When SrAu2Si2 (space group I4/mmm, No. 139) is calculated with DFT (r2SCAN), the enthalpy of formation is -0.52 eV per atom.
When YScAl2N4 (space group P4mm, No. 99) is calculated with PET-OMat-S+D3(BJ) (machine-learned potential), the enthalpy of formation is -1.51 eV per atom.
When TiSiC2 (space group P3m1, No. 156) is calculated with DFT (r2SCAN), the enthalpy of formation is -0.26 eV per atom.
We ran r2SCAN+rVV10 on Zr2PCl2 (space group P6_3/mmc, No. 194) and found that its enthalpy of formation is -1.75 eV per atom.
We ran SCAN on Mo2RuCu (space group P4mm, No. 99) (remark: doubtful: it includes the strain energy of another functional's geometry) and found that its enthalpy of formation is 0.20 eV per atom.
When Li5CuS3 (space group P4/nmm) is calculated with DFT (r2SCAN), the enthalpy of formation is -1.28 eV per atom.
We ran DFT (r2SCAN) on NaCaTi2SiO6(PO4) (space group C2, No. 5) and found that its enthalpy of formation is -3.07 eV per atom.
When CsCl-type LaZn (space group Pm-3m) is calculated with PET-OMat-S (machine-learned potential), the enthalpy of formation is -0.33 eV per atom. Experimentally, it has a formation enthalpy of -60 kJ/mol (at 298 K, by solution calorimetry in tin).
We ran DFT (r2SCAN) on ordered Hf0.5Zr0.5O (space group P-6, No. 174) and found that its enthalpy of formation is -2.86 eV per atom.
When LuPd (space group P4/nmm, No. 129) is calculated with DFT (r2SCAN), the enthalpy of formation is -0.77 eV per atom.
When EuIr2P (space group R-3m, No. 166) is calculated with DFT (r2SCAN), the enthalpy of formation is -0.80 eV per atom.
We ran DFT-PBE on HfZrTiN3 (space group I4mm, No. 107) (remark: doubtful: it includes the strain energy of another functional's geometry) and found that its enthalpy of formation is -1.71 eV per atom.